DFT results

| Formula | Symmetry | System | lab value | Method | Remark | Result |
|---|---|---|---|---|---|---|
| indium chromium vanadium oxide In<sub>2</sub>CrVO<sub>6</sub> | R3, rhombohedral | - | - | r²SCAN+U shifted to the HSE06 gap | - | n<sub>∞</sub> 2.14; ion-clamped dielectric constant 4.56; n(589 nm) 2.21; long-wavelength Δn 0.048; birefringence (λ = 589 nm) 0.054; absorption threshold for vertical transitions at α = 1 μm⁻¹ 2.84 eV |
| Ti<sub>4</sub>MoPd<sub>3</sub> intermetallic | P4/mmm, tetragonal | - | - | PET-MAD-S 1.6 (machine-learned potential) | - | atomic volume 16 Å³ per atom |
| O2 Te1 | Pnma, orthorhombic | (001) surface plane | - | r²SCAN+rVV10 | - | surface IP 6.8 eV |
| O1 P1 Ru1 Y1 | P4/nmm, tetragonal | under biaxial strain of +1% in the (001) plane, other dimensions fixed | - | LDA+SOC | - | density of states N(E) averaged over approximately E<sub>F</sub> ± 0.2 eV 0.307 states/eV per atom |
| BaSr<sub>3</sub>Ir intermetallic | P2<sub>1</sub>, monoclinic | (101) surface plane, outermost layer a half layer of Sr, subsurface Sr and, on the other side, outermost layer a half layer of Sr, subsurface Sr and Sr | - | r²SCAN+rVV10 | - | average surface energy 0.52 J/m²; half the trace of the mean surface stress tensor (tensile positive) 0.1 N/m |
| Cd4 S3 Se2 Zn1 | Cm, monoclinic | - | - | Stillinger-Weber (force field) | - | atomic volume 25 Å³ per atom |
| La2Mg3Co2Al | Cm | - | - | r2SCAN | - | reflectance at a wavelength of 450 nm 53 %; reflectance at a wavelength of 550 nm 51 %; reflectance at a wavelength of 633 nm 51 %; reflectance at a wavelength of 650 nm 51 % |
| ThNH | F-43m | - | - | r2SCAN | - | m<sub>e</sub>* 0.68 m0 |
| Hf2 N2 O1 | P1, triclinic | O-on-N antisite, 1a site at (0.98, 0.2, 0.92) | - | HSE06 | further charges may be stable | (0/+) thermodynamic transition level above the valence band edge 3.15 eV; (0/+) thermodynamic transition level below the conduction band edge 0.01 eV |
| O1 Se1 Th1 | P4/nmm, tetragonal | r2SCAN-optimized structure | band gap 1.65 eV (single crystal, single-crystal optical absorption) | PBE0 | - | theoretical smallest direct gap 2.28 eV |
| rutile GeO<sub>2</sub> | P4<sub>2</sub>/mnm, tetragonal | Ga dopant on a Ge site | - | r²SCAN with HSE06 band edges | further charges may be stable | photoluminescence linewidth at 300 K for recombination of a conduction-band electron with the defect in charge state 0 0.66 eV |
| titanium cobalt silicide TiCoSi | Pnma, orthorhombic | - | - | r2SCAN | - | average vacancy-set energy 2.59 eV |
| C<sub>7</sub>H<sub>5</sub>N | C2/c, monoclinic | - | - | r²SCAN+rVV10 | - | m<sub>e</sub>* 2.90 m0 |
| Ca<sub>2</sub>Au<sub>17</sub> intermetallic | R-3m, rhombohedral | - | - | r2SCAN | - | interband contribution to ε<sub>2</sub> at 0.5 eV 116; interband contribution to ε<sub>2</sub> at 0.75 eV 63; interband contribution to ε<sub>2</sub> at 1 eV 34; interband contribution to ε<sub>2</sub> at 1.25 eV 21; interband contribution to ε<sub>2</sub> at 1.5 eV 18; interband contribution to ε<sub>2</sub> at 2 eV 7.5 |
| C<sub>6</sub>H<sub>16</sub>N<sub>2</sub>O<sub>10</sub>Te<sub>2</sub>V<sub>2</sub> | P-1, triclinic | - | - | r²SCAN+rVV10 | - | energy above hull (E<sub>hull</sub>) 161 meV/atom; cohesive energy 4.43 eV per atom; density 2.82 g/cm³; ΔE<sub>f</sub> with SOC -0.835 eV per atom |
| hexagonal Ta<sub>3</sub>AlC<sub>2</sub> (0001)/cubic zinc selenide (111)A interface | - | - | - | r²SCAN+rVV10 | this method failed a lab check: work of separation | interface separation energy 2.15 J/m² |